Calculated properties

compound	space group	system	theory	result
orthorhombic HfVSi	Pnma	-	r2SCAN	reflectance (450 nm) 47 %; reflectance (550 nm) 50 %; reflectance (633 nm) 53 %; reflectance (650 nm) 53 %
Y3IrGe3	C2/m	-	r2SCAN	energy of formation -1.0 eV/atom
Sc3AgZn2	P4/mmm	(100) surface, ending in half a plane of AgZn2 over 3 Sc	r2SCAN	work function 3.8 eV
triclinic Cs2LuYSi2S8	P1	-	PBEsol ΔSCF, scaled to measurement	estimated energy of Ce³⁺'s lowest 4f-5d absorption 2.92 eV